Laboratory data

compound, source, cell volume V [Å³]
"TbSF (PbFCl type, P4/nmm, Z = 2, X-ray powder diffraction)", measured, 99.29
"Cu15Si4 (ε, cI76, I-43d, 76 atoms per cell)", measured, 915.5
"VTe2 (CdI2 type, P-3m1, Z = 1)", measured, 75.49
"ZnRh2O4 (Fd-3m, Z = 8, diffraction)", measured, 622.8
"Th2Zn (CuAl2 type (C16), I4/mcm, 12 atoms per cell, X-ray powder diffraction)", measured, 325.8
"YbB6 (Pm-3m, 7 atoms per cell, single crystal, nominal composition, not analysed)", measured, 71.32
"MgPd2 (Pnma, 12 atoms per cell, powder X-ray diffraction)", measured, 181.7
"LiLa4AuO8 (Cmmm, Z = 2, diffraction)", measured, 414.3